Ta2VO6 (space group C2/m) by HSE → max. abs. magnetic moment per V atom (within atomic spheres) 2.27 Bohr magnetons
Ba2AlNbS6 (space group #166) by r²SCAN → Al–S nearest-neighbor distance 2.38 Å, Nb–S nearest-neighbor distance 2.43 Å, Ba–S nearest-neighbor distance 3.42 Å
Sr2ScZn3Sn4 (space group P-4m2) by r²SCAN → ΔEf -0.48 eV atom⁻¹
Cs2Er2PaS6 (space group #12) by r2SCAN+rVV10 → local magnetic moment on Pa excluding 4f moments 0.91 Bohr magnetons
Co2MnGe (space group Fm-3m) by rev-vdW-DF2 → ΔEf -0.23 eV atom⁻¹; vs measured: formation enthalpy -127 kJ/mol (at 298 K, by direct synthesis calorimetry)
Fe7Pt (space group #47) by PBEsol+DMFT → maximum long-time d-shell magnetic moment in the paramagnetic phase 2.285 Bohr magnetons, largest instantaneous d-shell moment m_inst 2.593 Bohr magnetons
TaRuFeZn (space group #44) by BLYP → computed band gap 0.00 eV
a-Si40N40O20, C atom occupying a Si site (CSi) by HSE (remark: this method missed its lab check in oxides; a learned potential made the glass; often inside a band) → standard deviation of the vertical -1 → -2 trap level above the valence band edge, taken over sites 0.47 eV
In4Ga2Te3Se3 (space group P3m1) by vdW-DF → computed band gap 0.43 eV
Ag3TaTe4 (space group #215) by r2SCAN+rVV10 → ΔEf -0.21 eV atom⁻¹
PdCu6Al7 (space group #10) by BEEF-vdW → ΔEf -0.25 eV atom⁻¹
SiO2 (space group #8) by r²SCAN (remark: without LO-TO splitting) → highest optical phonon frequency at Γ 1259 1/cm; vs measured: SiO2 (P42/mnm): highest zone-centre phonon 966.2 cm⁻¹ (Raman)
Mo2SeTe3 (space group #6), freestanding sheet, 3 monolayers by HSE06+D3(BJ) → computed band gap 0.00 eV
orthorhombic FeAl6 (001)/orthorhombic LaOS (111) contact by r2SCAN+rVV10 with HSE06 band edges (remark: this method failed a lab check: a barrier's change between two metals on one substrate) → n-type SBH 0.79 eV, p-type SBH 1.72 eV
SiSe2 (space group I4/mcm), self-trapped electron by r2SCAN+rVV10 (remark: no self-trapped carrier was found) → stabilisation energy of the self-trapped state 0.00 eV
Ni2PdTe2 (space group #15) by r²SCAN → N(EF) 0.63 per eV per atom
K2NbSi6O15 (space group #2) by r²SCAN → conduction-band effective mass at 7° from [110] 12 m_0
smirnite (Bi2O2(TeO3)) by r2SCANh → electronic dielectric constant 4.74, wavenumber of the lowest optical phonon at the Γ point 32 1/cm, highest zone-centre phonon wavenumber with the longitudinal-optical (LO) correction 790 1/cm
FeF3 (space group #191) by r²SCAN → V/N 15.4 Å^3/atom; vs measured: FeF3 (R-3c): volume 12.98 Å³/atom (diffraction)
YScNi2Ga2 (space group P-3m1) by r²SCAN → mean Bader charge on yttrium atoms 1.71 e, mean Bader charge on scandium atoms 1.52 e, mean Bader charge on nickel atoms -0.98 e, mean Bader charge on gallium atoms -0.64 e
BaH2TeO2F4 (space group #31) by r²SCAN → root-mean-square displacement of fluorine atoms along a at 298 K 0.153 Å, square root of the b-axis mean-square displacement of F at 298 K 0.149 Å, rms displacement of F along c at 298 K 0.150 Å
HfTiP (space group P31m), Mn substituting for Hf, 1 in 9 by r²SCAN → unit-cell edge length a 6.760 Å, lattice constant c 3.614 Å, mean distance between the dopant and its 11 nearest neighbours 2.848 Å, atomic volume change ΔΩ/Ω0 -0.553 %
MoIr3Al2 (space group #123) by HSEsol → computed band gap 0.00 eV
amorphous Zn59Ga27In14 oxide by r2SCAN with HSE06's shift (remark: a learned potential made the glass) → refractive index n at λ = 633 nm 2.027
LaInF6 (100) (space group #225), terminated by F over LaInF4 by r²SCAN → outward relaxation of surface F atoms relative to the slab center -0.07 Å
LaYCu2O2S2 (space group #99), free holes by r2SCAN + SOC → S (600 K, doping 1e+18 cm⁻³) 704 μV K⁻¹, S (600 K, doping 1e+19 cm⁻³) 506 μV K⁻¹, S (600 K, doping 1e+20 cm⁻³) 310 μV K⁻¹, S (600 K, doping 1e+21 cm⁻³) 131 μV K⁻¹
MnNi2Al3 (space group #123) by PBEsol+DMFT → maximum long-time d-shell magnetic moment in the paramagnetic phase 2.145 Bohr magnetons, largest instantaneous d-shell moment m_inst 2.690 Bohr magnetons
InTaS2 (space group #194) by r2SCAN+rVV10 → R at λ = 450 nm 40 %, R at λ = 550 nm 34 %, R at λ = 633 nm 34 %, R at λ = 650 nm 36 %
scheelite-type PbMoO4 by r2SCANh → electronic dielectric constant 4.67
Y3Au3Bi4 (space group I-43d), at 600 K by r2SCAN+rVV10 → 100 × F_cubic/F_harmonic at classical thermal displacements 28, four-phonon percentage of the total scattering rate of heat-carrying phonons 10, 100 × κC/(κP + κC) 20
AgTe2 (space group #58) by r2SCAN+rVV10 → K0 50 GPa
W2MoMn3B4 (space group #38) by r²SCAN → largest magnetic moment from the spin density integrated over an atomic sphere 2.44 Bohr magnetons